First-principles data

Q: What does MACE-MPA-0 (machine-learned potential) give for Ba2OsP2 (space group I4/mmm)?
A: The Hill-averaged shear modulus GH is 9.71 GPa, the Young's modulus (Voigt–Reuss–Hill average) is 26.77 GPa, the elastic constant C11 is 53.76 GPa, the elastic constant C12 is 36.14 GPa, the elastic constant C13 is 15.98 GPa and the elastic constant C33 is 88.34 GPa.

Q: What does r2SCAN+U give for orthorhombic KHg2CoO4 (space group #23)?
A: The energy above the convex hull is 75 meV/atom, the crystallographic density Dx is 7.21 g cm⁻³ and the ΔHf (incl. SOC) is -0.899 eV per atom.

Task: estimate the r2SCAN+rVV10 result for hexagonal BiPd2Te2 (space group #194).
Answer: Fermi-level density of states 0.48 per eV per atom

Task: estimate the DFT (r2SCAN) result for tetragonal Sc2PtCu2AuAl2 (space group #115).
Answer: Sc 3d partial density of states at the Fermi level per eV per Sc atom 0.82, Pt 5d partial density of states at the Fermi level per eV per Pt atom 0.28, Cu 3d partial density of states at the Fermi level per eV per Cu atom 0.15, Au 5d partial density of states at the Fermi level per eV per Au atom 0.11 and Al 3p partial density of states at the Fermi level per eV per Al atom 0.44

Q: What does r2SCAN with HSE06 band edges give for Zr3In/GaN(000-1) (remark: this method failed its lab check)?
A: The ΦBn is 0.10 eV and the ΦBp is 3.05 eV.

Task: estimate the DFT (r2SCAN) result for rhombohedral CaLa3Ir8 (space group #160).
Answer: ε2 at 0.5 eV excluding the intraband (Drude) term 71, ε2 at 0.75 eV excluding the intraband (Drude) term 66, ε2 at 1 eV excluding the intraband (Drude) term 55, ε2 at 1.25 eV excluding the intraband (Drude) term 61, ε2 at 1.5 eV excluding the intraband (Drude) term 58 and ε2 at 2 eV excluding the intraband (Drude) term 34

Q: What does HSE06+D3 give for a freestanding sheet of monoclinic ScBr2I (space group #12) (2 layers)?
A: The conduction band minimum below the vacuum level is 3.68 eV.

Task: estimate the r2SCAN+U result for triclinic SnVO(PO4) (space group #2).
Answer: max. atomic-sphere spin moment ms 1.53 μB

Task: estimate the DFT (r2SCAN) result for Na3AlF6 (space group P21/c).
Answer: energy above the convex hull 0.0 meV/atom, E_coh per atom 4.61 eV per atom and crystallographic density Dx 3.02 g cm⁻³
As measured, Na3AlF6 (P21/c) has a density of 2.9 g/cm³ (monoclinic, 293 K).

Task: estimate the HSE06+D3(BJ) result for triclinic C16H12N8Te2 (space group #2).
Answer: volume 11.0 Å³/atom

Task: estimate the DFT (r2SCAN) result for cubic MgHfIrGa (space group #216).
Answer: ε2 at 3 eV excluding the intraband (Drude) term 13 and ε2 at 5 eV excluding the intraband (Drude) term 15

Task: estimate the a Pourbaix diagram (r2SCAN, with tabulated energies of ions and oxides) result for HfTaSi (space group Fmmm) (pH: 7).
Answer: thermodynamic driving force for aqueous decomposition at pH 7 and a potential of 1.23 V 9.40 eV per atom, mole fraction of constituent elements other than O and H leached or evolved as gas at 1.23 V, pH 7 0.00 % and volume of O-bearing solid corrosion products normalized to the volume of material consumed (pH 7, 1.23 V) 2.1